With r²SCAN with HSE06 band edges, we obtain for F on O's site in CaGaO(BO3) in Ccc2 (site 8d at 0.15 0.37 0.73, in the growth that favours it most) (remark: further charges may be stable) a formation energy at the VBM for charge state +1 of -2.16 eV and a formation energy at the VBM for charge state -1 of 6.89 eV. Calculations on C$_4$H$_{12}$AgNS$_5$ in Cc, no. 9 with r²SCAN and r²SCAN+rVV10 yield a max. EO coefficient r$_{ij}$ of 5.50 pm/V, a (n³r)_max of 45.8 pm/V and a max. EO figure of merit n³r/ε$_r$ (ε$_r$ parallel to the field) of 8.70 pm/V. Calculations on La2Rh2Ir3B4 in Fmmm with DFT (r2SCAN) yield a per-atom electron population of the occupied Ir(5d) states of 7.8, a DOS-weighted average of E − E$_F$ over occupied Ir 5d states of -3.97 eV, a per-atom electron population of the occupied B(2p) states of 2.4 and a DOS-weighted average of E − E$_F$ over occupied B 2p states of -4.66 eV. With r²SCAN+U, we obtain for double perovskite NbFeSr$_2$O$_6$ in I4/m, no. 87 an effective mass of conduction electrons within the a–b plane of 3.0 m₀ and an effective electron mass in the c direction of 1.9 m₀. With r²SCAN+rVV10, we obtain for NdRbTe₄ in P4/nbm an effective mass of conduction electrons within the a–b plane of 0.37 m₀ and an effective electron mass in the c direction of 4.9 m₀. With DFT (r2SCAN), we obtain for Ni$_2$Mn$_3$ in P4/mmm, no. 123 a calculated energy gap of 0.00 eV. Calculations on Ca2HfSnPN3 in Pm with DFT (PBEsol) yield a calculated energy gap of 0.00 eV. With DFT (r2SCAN), we obtain for L1₁-ordered CuPt (biaxial ε$_∥$ = +1.5%, (11-20) plane) a min. optical phonon freq. at Γ (imag. as negative) of 102.8 cm⁻¹. Calculations on a V$_\text{Mg}$ center in CdMgSe$_2$ in P3m1, no. 156 with r²SCAN+rVV10 with HSE06 band edges yield a free-to-bound emission linewidth at 300 K (electron capture in charge state -1) of 0.39 eV. Calculations on the (10-1) surface plane of Nb$_2$S$_3$ in P2$_1$/m, no. 11 with RPBE (remark: on (10−1), next to Nb) yield a RPBE activation energy for CO$_2$ dissociation from the gas phase of 1.781 eV, an E$_{ads}$(dissociated CO$_2$, adjacent fragments, RPBE) of 0.21 eV and a CO$_2$ dissociation TS energy (RPBE) of 1.78 eV. With DFT (r2SCAN), we obtain for BaPt4Au8 in I4/mmm a calculated band gap with SOC of 0.00 eV. With r²SCAN+U, we obtain for RuMnSr$_3$O$_7$ in I4mm, no. 107 a magnetic moment per atom of 0.00 μB/atom. With DFT (r2SCAN), we obtain for RuCaO$_4$ in P-1, no. 2 a shear modulus G of 40.4 GPa, a Young's modulus (Y) of 104 GPa, a ν of 0.29, a crystallographic density D$_x$ of 4.45 g/cm^3, an inverse volume compressibility of 80.2 GPa and a universal anisotropy factor A$_U$ of 0.60. With DFT (r2SCAN), we obtain for ZrNb2W in P4/mmm a R at λ = 450 nm of 56 %, a R at λ = 550 nm of 57 %, a R at λ = 633 nm of 62 % and a R at λ = 650 nm of 62 %. Calculations on Mo$_3$Ni$_2$Cl$_{14}$ in P-1, no. 2 with derived from the RPA on the spins' coupling (on r²SCAN+U's orbitals) yield a RPA energy of the ferromagnetic state relative to the most stable antiparallel order of 107 meV per magnetic atom. Calculations on the (11-20) surface plane of TiNiBi$_2$O$_6$ in R3, no. 146 (2 O termination above O and, on the other side, O termination above O and O) with r²SCAN+U yield a mean surface energy γ of 1.07 J/m2, an energy of filled surface states above the top of the valence band of 0.58 eV, an unoccupied surface-state depth (E$_c$ − E$_{ss}$) of 0.20 eV and an azimuthally averaged mean surface stress (tensile > 0) of 1.0 N/m. With DFT (r2SCAN), we obtain for Cu$_2$Ni$_2$Co in P-3m1, no. 164 a Fermi-level density of states of 0.75 per eV per atom. With r²SCAN+D3(BJ), we obtain for C$_2$N$_2$S$_2$Se in Pnma, no. 62 (biaxial ε$_∥$ = +2.4%, (001) plane) an average volume per atom of 19.6 Å³ per atom. When unstrained C2N2S2Se (Pnma) is measured, the volume is 20.39 Å³/atom (diffraction). Calculations on Sc5Co in C2/m (+1% biaxial strain in the (001) plane) with PET-OMat-S (machine-learned potential) yield an average volume per atom of 21.9 Å³ per atom. With DFT (r2SCAN), we obtain for CrScZnS$_4$ in Imma, no. 74 a nearest-neighbour bond length d(Zn–S) of 2.32 Å, a nearest-neighbour bond length d(Cr–S) of 2.43 Å and a nearest-neighbour bond length d(Sc–S) of 2.54 Å. With DFT (PBEsol), we obtain for Cu$_3$Au$_4$ in I4/mmm, no. 139 an average volume per atom of 14.6 Å³ per atom. Calculations on AlGa$_2$YN$_4$ in Pmm2, no. 25 (at the lattice parameters of ScGa$_2$AlN$_4$) with WC yield a calculated minimum direct band gap of 2.498 eV. Calculations on La4RuSi in C2/c with DFT (r2SCAN) yield an E$_f$ of -0.43 eV/atom. With DFT (r2SCAN), we obtain for NaPuS2 in R-3m an average volume per atom of 23.9 Å³ per atom.